{"formula": "HgZn2S3 (mercury zinc sulfide)", "sg": "No. 156", "xc": "PET-OMAD-S (machine-learned potential)", "remark": "doubtful", "mean lattice thermal conductivity at 300 K [W/(m K)]": 2.898, "lattice thermal conductivity across the c axis at 300 K [W/(m K)]": 3.530, "lattice thermal conductivity along the c axis at 300 K [W/(m K)]": 1.634, "mean lattice thermal conductivity at 300 K with a single isotope of each element [W/(m K)]": 2.988}
{"formula": "disodium telluride", "sg": "No. 225", "case": "pressurized to 3 GPa", "xc": "PET-OMAD-S (machine-learned potential)", "mean lattice thermal conductivity at 300 K [W/(m K)]": 5.875, "mean lattice thermal conductivity at 300 K with a single isotope of each element [W/(m K)]": 5.988}
{"formula": "zinc-blende AlP", "sg": "F-43m", "xc": "PET-OMAD-S (machine-learned potential)", "mean lattice thermal conductivity at 300 K [W/(m K)]": 85.72, "mean lattice thermal conductivity at 300 K with a single isotope of each element [W/(m K)]": 85.72, "experiment": "thermal conductivity = 90 W/(m K) (zincblende, 298 K)"}
{"formula": "In2AlN3", "sg": "I-4m2", "case": "+1.2% uniaxial strain along [001]", "xc": "PET-OMat-S (machine-learned potential)", "mean lattice thermal conductivity at 300 K [W/(m K)]": 64.82, "lattice thermal conductivity across the c axis at 300 K [W/(m K)]": 74.40, "mean lattice thermal conductivity at 300 K with a single isotope of each element [W/(m K)]": 65.35}
{"formula": "wurtzite zinc(II) sulfide", "sg": "No. 186", "case": "ε_[0001] = -2%, uniaxial", "xc": "PET-OMat-S (machine-learned potential)", "mean lattice thermal conductivity at 300 K [W/(m K)]": 32.84, "lattice thermal conductivity across the c axis at 300 K [W/(m K)]": 33.21, "lattice thermal conductivity along the c axis at 300 K [W/(m K)]": 32.10, "mean lattice thermal conductivity at 300 K with a single isotope of each element [W/(m K)]": 36.17, "experiment": "unstrained ZnS (F-43m): thermal conductivity = 27 W/(m K) (300 K); unstrained ZnS (phase not stated): thermal conductivity = 27 W/(m K) (grade ZnS(m)); unstrained ZnS (wurtzite, P63mc): thermal conductivity = 27 W/(m K) (in the basal plane)"}
{"formula": "cristobalite-type boron arsenate", "xc": "DFT (PBEsol)", "remark": "doubtful", "mean lattice thermal conductivity at 300 K [W/(m K)]": 38.76, "lattice thermal conductivity across the c axis at 300 K [W/(m K)]": 40.86, "lattice thermal conductivity along the c axis at 300 K [W/(m K)]": 34.56, "mean lattice thermal conductivity at 300 K with a single isotope of each element [W/(m K)]": 38.86}
{"formula": "NaTlO2 (sodium thallium oxide)", "sg": "No. 166", "xc": "PET-OMAD-S (machine-learned potential)", "mean lattice thermal conductivity at 300 K [W/(m K)]": 4.652, "lattice thermal conductivity across the c axis at 300 K [W/(m K)]": 5.223, "lattice thermal conductivity along the c axis at 300 K [W/(m K)]": 3.511, "mean lattice thermal conductivity at 300 K with a single isotope of each element [W/(m K)]": 4.657}
{"formula": "CaZn2P2 (calcium zinc phosphide)", "sg": "No. 164", "xc": "PET-OMAD-S (machine-learned potential)", "mean lattice thermal conductivity at 300 K [W/(m K)]": 5.665, "lattice thermal conductivity across the c axis at 300 K [W/(m K)]": 6.250, "lattice thermal conductivity along the c axis at 300 K [W/(m K)]": 4.495, "mean lattice thermal conductivity at 300 K with a single isotope of each element [W/(m K)]": 5.839, "experiment": "thermal conductivity = 3.3 W/(m K) (295 K, experimental lattice thermal conductivity)"}